Simulation summary

CeAg₂Ge₂ (No. 139) by r²SCAN => mean atoms-in-molecules (AIM) basin volume for Ce 22.1 Å3, mean atoms-in-molecules (AIM) basin volume for Ag 19.6 Å3, mean atoms-in-molecules (AIM) basin volume for Ge 20.6 Å3
ScPuSe2 (R-3m) by r²SCAN => barycentre of the filled part of the Se 4p band referenced to the Fermi energy -4.80 eV
amorphous aluminum barium silicon oxide (Ba/(Al+Ba+Si) = 0.35, Si/(Al+Ba+Si) = 0.23) by r²SCAN (remark: a learned potential made the glass) => ε(0) 10.540
K₆Po₂O (No. 164) by r²SCAN+rVV10 => ab-plane hole mass 3.2 m₀, hole effective mass along [001] 3.4 m₀
K₃AcBr₆ (No. 14) by r²SCAN+rVV10 => distance to the convex hull 58 meV/atom, energy of cohesion 3.65 eV atom⁻¹, D_calc 3.66 g/cm³, ΔE_f with SOC -2.098 eV atom⁻¹
SrMgAg (P4/nmm) by PBEsol => min. optical phonon freq. at Γ (imag. as negative) 70.23 cm⁻¹, phonon-limited basal-plane resistivity at 300 K 10.76 μΩ cm, ρ_ph(300 K) along c 27.24 μΩ cm, electron-phonon coupling constant λ 0.293, electron mean free path (EMFP) at 300 K 11.79 nm
Sr₂ZnSn₂OS₆ (No. 113) by LDA => a 9.514 Å, c-axis lattice parameter 6.183 Å; vs experimental value: a = 9.664, c = 6.33 Å (tetragonal)
TiNbNi2Si4 (P4mm) by r²SCAN => volume-normalized absorption cross section of a small nanosphere in water (400–700 nm) 12 μm²/μm³, volume-normalized absorption cross section of a small nanosphere in water (700–1350 nm) 5.4 μm²/μm³
ScZr₂Zn₃ (No. 123), (110) face, 9.3 Å film by HSE06 => calculated band gap E_g 0.0 eV
Ti₄CoGe (No. 124) by r²SCAN => ΔH_f -0.4 eV atom⁻¹
BaSbSe₂F (No. 2) by r²SCAN+rVV10 => ΔH_f -1.9 eV atom⁻¹
CaBeSi (No. 129), temperature: 300 by Boltzmann equation in PET-MAD, on a structure that the potential relaxed and DFT didn't => coherence (tunnelling) conductivity normalised to total κ_L at 300 K (BTE, MLIP force constants) 2.40 %, 4ph share of the total scattering rate of heat-carrying phonons at 300 K (phonon BTE with an ML potential) 11.0 %, thermal-conductivity-weighted median phonon mean free path at 300 K from the BTE with a machine-learning interatomic potential 26.5 nm, aa component of the lattice thermal conductivity tensor at 300 K (phonon Boltzmann equation, ML interatomic potential) 9.23 W m⁻¹ K⁻¹, MLIP-based phonon thermal conductivity in the b direction at 300 K from Boltzmann transport theory 9.23 W m⁻¹ K⁻¹, κ_L,c(300 K) from MLIP + phonon BTE 4.96 W m⁻¹ K⁻¹
CoPtGeAs (No. 156) by r²SCAN => number of electrons in occupied 3d states per Co atom 8.0, barycentre of the filled part of the Co 3d band referenced to the Fermi energy -1.88 eV, number of electrons in occupied 5d states per Pt atom 8.8, barycentre of the filled part of the Pt 5d band referenced to the Fermi energy -4.11 eV, number of electrons in occupied 4s states per Ge atom 1.5, barycentre of the filled part of the Ge 4s band referenced to the Fermi energy -9.29 eV
LiInTeS₄ (No. 74) by r²SCAN => effective mass of electrons 0.30 m₀
Po₃TeSe₈ (No. 10) by PET-MAD-S 1.6+D3(BJ) (machine-learned potential) => volume per atom 29 Å3/atom
Hf₂ZrTaN₄ (No. 25) by TM => ΔH_f -1.7 eV atom⁻¹
Ba9Y2Si6O24 (R-3) by r²SCAN => m*_DOS (electrons) 0.54 m₀, electron effective density of states (Nc) at 300 K 9.9e+18 cm⁻³, energy difference between the first and second conduction bands 0.08 eV, m_h* 12 m₀, hole DOS mass m_dh 15 m₀, N_V (300 K) 1.5e+21 cm⁻³
alpha-Sr3(PO4)2 (R-3m), at 300 K by r²SCAN => cubic force at classical thermal amplitudes (% of harmonic) 14
Ba₂MgPt₄In₃ (No. 115) by r²SCAN => electric field gradient V_zz at Ba 1.64 ×10²¹ V/m², η_Q(Ba) 0.58, unsigned quadrupole coupling constant (QCC) of Ba 9.33 MHz, max. NQR freq. (Ba) 4.92 MHz, electric field gradient V_zz at Mg 1.18 ×10²¹ V/m², η_Q(Mg) 0.00
AgMnInTe₃ (No. 8), spins 120° spiral by PBEsol+U => net magnetic moment μ 0.0 Bohr magnetons per atom
FeRuPt₆ (No. 12) by r²SCAN => number of electrons in occupied 3d states per Fe atom 6.4, barycentre of the filled part of the Fe 3d band referenced to the Fermi energy -3.96 eV, number of electrons in occupied 4d states per Ru atom 7.1, barycentre of the filled part of the Ru 4d band referenced to the Fermi energy -2.94 eV, number of electrons in occupied 5d states per Pt atom 8.9, barycentre of the filled part of the Pt 5d band referenced to the Fermi energy -3.63 eV
Hf₃ZrO₈ (No. 121), N on the O site, site 8i at 0.25 0.25 0.1 by r²SCAN with HSE06 band edges (remark: further charges may be stable) => transition level ε(3+/+) measured from the VBM 1.89 eV, transition level ε(3+/+) measured down from the CBM 4.27 eV, transition level ε(+/-) measured from the VBM 2.33 eV, transition level ε(+/-) measured down from the CBM 3.82 eV
ThAl₂ (No. 227) by r²SCAN => volume per atom 22 Å3/atom; vs experimental value: ThAl2 (P6/mmm): volume = 23.13 Å³/atom (diffraction)
La₄Si₂O₈NF (No. 4) by r²SCAN+U ΔSCF, scaled to measurement => estimated energy of the first Ce³⁺ 4f–5d absorption band 2.99 eV
MgSiO₃ (No. 60), Li on the Mg site by r²SCAN, against HSE06's band edges => E_A − E_V 1.97 eV, min(E_T − E_V, E_C − E_T) for the deepest defect level 1.97 eV
KCO2N3 (P21/c) by r²SCAN => distance to the convex hull 666 meV/atom, energy of cohesion 4.39 eV atom⁻¹, D_calc 2.01 g/cm³
Zr₆CoPd (No. 139) by r²SCAN + spin-orbit coupling => spin magnetization 0.06 T
bcc Pt by GFN1-xTB (tight binding) => ΔE vs. FCC 7.35 meV/atom
cubic KHgF₃ (110) on top of tetragonal CuGaSe₂ (110) by r²SCAN+rVV10 => work of separation 0.956 J m-2, shortest nearest-neighbour distance across the interface 1.82 Å, interfacial dipole shift -0.672 eV
La₂MgCrO₆ (No. 12) by r²SCAN+U => antiferromagnetic transition temperature 13 K, mean-field ordering temperature 16 K, θ_CW -8.3 K, magnon bandwidth 5.2 meV, largest spin-wave velocity 2.1 km s⁻¹, lowest magnon velocity 1.3 km s⁻¹
K₃Sc₃TiS₈ (No. 166) by HSE06 => calculated band gap E_g 2.0 eV
MgIrCuGa (No. 216) by SG4 => incompressibility 153 GPa